Calculated properties

monoclinic TlSr16Hf7O32 (P2/m) / DFT (r2SCAN) / formation enthalpy -3.25 eV per atom
Ruddlesden-Popper Sr2TiO4 (I4/mmm) / r²SCAN+rVV10 / formation enthalpy -3.42 eV per atom [experiment: formation enthalpy = -2288 kJ/mol (298 K, Kubaschewski's thermochemical tables)]
monoclinic Sr2Mg2ZnAu3In4 (Cm) / DFT (LDA) (remark: doubtful: it includes the strain energy of another functional's geometry) / formation enthalpy -0.49 eV per atom
Sr2Al (I4/mmm) / DFT (r2SCAN) / formation enthalpy -0.10 eV per atom
orthorhombic Cr2CoB2 (Immm) / DFT (r2SCAN) / formation enthalpy -0.27 eV per atom
rhombohedral chromic fluoride (CrF3) (R-3c) / BEEF-vdW / formation enthalpy -2.80 eV per atom [experiment: formation enthalpy = -1110 kJ/mol (298 K)]
YCrRh6 (P4/mmm) / DFT (r2SCAN) / formation enthalpy -0.27 eV per atom
orthorhombic CaPd2P (Pnma) / DFT (r2SCAN) / formation enthalpy -0.92 eV per atom
hexagonal SrZn2Ga3 (P6/mmm) / DFT-PBEsol / formation enthalpy -0.27 eV per atom
monoclinic C28H10F8S4 (P2_1/c) / rVV10 / formation enthalpy -0.32 eV per atom
triclinic Cu2CSe3 (P1) / r²SCAN+rVV10 / formation enthalpy -0.05 eV per atom
orthorhombic Ta3FeRu4 (Pmmm) / DFT (r2SCAN) / formation enthalpy -0.34 eV per atom
Mn3TeO6 (R-3) / r²SCANh / formation enthalpy -1.77 eV per atom
orthorhombic HfRhPdAg (Pmmm) / DFT (r2SCAN) / formation enthalpy -0.63 eV per atom
half-Heusler MgPdSb (F-43m) / DFT (r2SCAN) / formation enthalpy -0.67 eV per atom
FeCo2Ni (I-4m2) / DFT (r2SCAN) / formation enthalpy -0.04 eV per atom
trigonal Mn2Fe3Al4 (P-3m1) / DFT (r2SCAN) / formation enthalpy -0.23 eV per atom
CaBiGaB2O7 (Cmm2) / DFT (r2SCAN) / formation enthalpy -2.42 eV per atom
tetragonal ZrSnTe (I4/mmm) / DFT (r2SCAN) / formation enthalpy -0.69 eV per atom
rhombohedral ordered Cs0.25Li0.75Ta0.25Nb0.75S3 (R-3) / TM (remark: doubtful: it includes the strain energy of another functional's geometry) / formation enthalpy -1.02 eV per atom
monoclinic SrAuO2 (C2/m) / PBE0 / formation enthalpy -1.51 eV per atom
monoclinic Hf2NiPdSn2 (Pm) / DFT (r2SCAN) / formation enthalpy -0.71 eV per atom
half-Heusler titanium cobalt antimonide / r²SCAN+rVV10 / formation enthalpy -0.67 eV per atom
Na2BaSiTe4 (I-42m) / SCAN / formation enthalpy -0.98 eV per atom
Ga3SbSTe5 (R3m) / rev-vdW-DF2 / formation enthalpy -0.19 eV per atom
KTlS3 (Cmc21) / DFT-PBEsol / formation enthalpy -0.52 eV per atom
monoclinic Rb2InTiCl6 (P2_1/c) / r²SCAN+U+rVV10 / formation enthalpy -1.87 eV per atom
cubic trieuropium tetrasulfide (Eu3S4) (I-43d) / r²SCAN+D3 / formation enthalpy -2.25 eV per atom
orthorhombic Mg14ZrV (Amm2) / DFT (r2SCAN) / formation enthalpy 0.06 eV per atom
orthorhombic CaZn2 (Imma) / DFT (r2SCAN) / formation enthalpy -0.32 eV per atom [experiment: formation enthalpy = -22.5 kcal/mol (298 K)]
monoclinic Ag5ScSe4 (C2/m) / DFT (r2SCAN) / formation enthalpy -0.53 eV per atom
hexagonal Mo4SiC2P (P-6m2) / DFT (r2SCAN) / formation enthalpy -0.16 eV per atom